formula	space group	method	result	experimental value
trigonal TlLaTeO6	P312	hybrid DFT (HSE06)	calculated min. direct gap 3.79 eV	-
cubic CaSiO3 perovskite	Pm-3m	hybrid DFT (HSE06)	calculated min. direct gap 6.93 eV	-
rhombohedral GeS	R3m	hybrid DFT (HSE06)	calculated min. direct gap 0.74 eV	GeS (Pnma): smallest direct gap = 1.7 eV (single crystal, 20 K, photoreflectance)
tetragonal SrY2Al2O7	I4/mmm	r²SCANh	calculated min. direct gap 5.73 eV; volumetric mass density 5.42 g/cc; energy above the convex hull of competing phases -1 meV per atom	-
orthorhombic LiB2CN	Pmma	r²SCAN+rVV10	calculated min. direct gap 2.27 eV	-
LiCaYF6	P-6	DFT (r2SCAN)	calculated min. direct gap 8.87 eV	-
orthorhombic LuSiB3O8	Pna21	hybrid DFT (HSE06)	calculated min. direct gap 7.71 eV	-
vacancy-ordered double perovskite K2PdBr6	-	r²SCAN+rVV10	calculated min. direct gap 0.52 eV	-
monoclinic KAu2BiP2	C2/c	hybrid DFT (HSE06)	calculated min. direct gap 0.90 eV	-
monoclinic Pb2Cl3F	Cc	hybrid DFT (HSE06)	calculated min. direct gap 4.94 eV; volumetric mass density 5.28 g/cc	-
rhombohedral CaHgO2	R-3m	hybrid DFT (HSE06)	calculated min. direct gap 4.21 eV	-
monoclinic Cs3AgAu2Sb2	C2/m	hybrid DFT (HSE06)	calculated min. direct gap 1.78 eV	-
SrPb2Se3	P-3m1	hybrid DFT (HSE06)	calculated min. direct gap 1.51 eV	-
monoclinic K2YScSe4	P2/m	hybrid DFT (HSE06)	calculated min. direct gap 2.49 eV	-
TlAsF4	P21/m	DFT (r2SCAN)	calculated min. direct gap 4.79 eV	-
monoclinic LuAc2ScO6	P21/m	hybrid DFT (HSE06)	calculated min. direct gap 6.05 eV; volumetric mass density 8.75 g/cc; energy above the convex hull of competing phases 12 meV per atom	-
Li3LaI6	Amm2	r²SCAN+rVV10	calculated min. direct gap 2.17 eV	-
trigonal CsCd4AsS3	P3m1	hybrid DFT (HSE06)	calculated min. direct gap 0.16 eV	-
monoclinic SnNbCl7	Cm	hybrid DFT (HSE06)	calculated min. direct gap 2.13 eV	-
RaS	Cmcm	hybrid DFT (HSE06)	calculated min. direct gap 3.21 eV	-
monoclinic HfZrSeS5	Pm	hybrid DFT (HSE06)	calculated min. direct gap 1.72 eV	-
rhombohedral MgCN2	R-3m	hybrid DFT (HSE06)	calculated min. direct gap 5.94 eV	-
NaLaTi2O6	R32	hybrid DFT (HSE06)	calculated min. direct gap 3.72 eV	-
monoclinic Na2SO4	C2	hybrid DFT (HSE06)	calculated min. direct gap 7.09 eV	-
monoclinic CsTl4Br5	C2/m	hybrid DFT (HSE06)	calculated min. direct gap 3.15 eV	-
monoclinic AlMoSCl4	C2/c	r²SCAN+U+rVV10	calculated min. direct gap 1.69 eV	-
La2MnPtO6	R-3	hybrid DFT (HSE06)	calculated min. direct gap 2.54 eV	-
tetragonal Bi2TiO5	I4mm	r²SCAN+rVV10	calculated min. direct gap 2.66 eV	-
LiHCO3	Cc	hybrid DFT (HSE06)	calculated min. direct gap 7.54 eV; volumetric mass density 1.94 g/cc	-
orthorhombic LiSCN	Pnma	DFT (r2SCAN)	calculated min. direct gap 4.21 eV	-
monoclinic MnBr2	P2/m	r²SCAN+rVV10	calculated min. direct gap 2.94 eV	MnBr2 (P-3m1): band gap = 4.4 eV (film, 1 layer, 1.7 K, scanning tunnelling spectroscopy)
monoclinic HgInTeCl3	P21/m	hybrid DFT (HSE06)	calculated min. direct gap 3.32 eV	-